Computed values

interstitial H at the Ag(110)/GaAs(110) interface, 1.1×10¹⁴ per cm² by r²SCAN (remark: another sort of site lies lower; an idealized interface; this method failed its lab check on Si and Ge) -> bulk-to-interface segregation energy ΔE_seg (GaAs bulk reference) -1.53 eV, energy of segregation from the silver interior to the interface -0.49 eV, ΔφBn, doped minus clean interface 0.02 eV
Hf3Ba2O8 [C2/m], (100) face, Ba-terminated, with 4 O beneath, from the bulk band edges by r²SCAN -> VBM depth below vacuum 3.3 eV
antiperovskite Sc3InN [Pm-3m] by GGA-PBEsol -> mean atomic volume 17 Å³ per atom; vs observed: volume = 17.60 Å³/atom (diffraction)
LiB13C2 [Imma] by r²SCAN -> electron Fröhlich coupling constant 1.57, electron-polaron binding energy Eb 46 meV, effective mass of the electron polaron 1.3 m0, Fröhlich polaron coupling constant for holes 2.24, E_bind of the hole polaron 62 meV, hole polaron effective mass 2.5 m0
NH5VSe2O7 [P21/m] by r2SCAN+U -> electron effective mass along the a axis 1.8 m0, effective electron mass along c* 33 m0
MnTi4N2 [Cmcm] by r²SCAN -> compression modulus 174 GPa
CrMnZnS4 [Imma], (011) face, terminated by a half-occupied layer of Cr, with Zn beneath by r²SCAN -> directionally averaged tensile surface stress -0.3 N/m
Pd5MgP2 [Immm] by r²SCAN -> zz component of the Mg electric-field-gradient tensor in its principal axis system 1.37 ×10²¹ V/m², quadrupole asymmetry parameter for magnesium 0.68, Mg quadrupolar coupling constant CQ (absolute value) 6.57 MHz, highest Mg NQR frequency 1.83 MHz, zz component of the P electric-field-gradient tensor in its principal axis system -5.43 ×10²¹ V/m², quadrupole asymmetry parameter for phosphorus 0.71
Ir5Ru3 [Cmmm] by r²SCAN -> 400–700 nm absorption cross section per volume of a sphere in water in the small-particle limit 6.5 μm²/μm³, 700–1350 nm absorption cross section per volume of a sphere in water in the small-particle limit 2.0 μm²/μm³
ZnRu6Ti5 [Immm] by r²SCAN -> g(EF) 0.49 per eV per atom
TiCuF6 [P-1] by r²SCAN -> E_hull 0.0 meV/atom, cohesive energy of the solid 4.71 eV/atom, density 3.70 g/cm³
Zn3Ag2Cu [Cmmm] by r²SCAN -> zz component of the Cu electric-field-gradient tensor in its principal axis system 0.49 ×10²¹ V/m², quadrupole asymmetry parameter for copper 0.44, Cu quadrupolar coupling constant CQ (absolute value) 2.63 MHz, highest Cu NQR frequency 1.36 MHz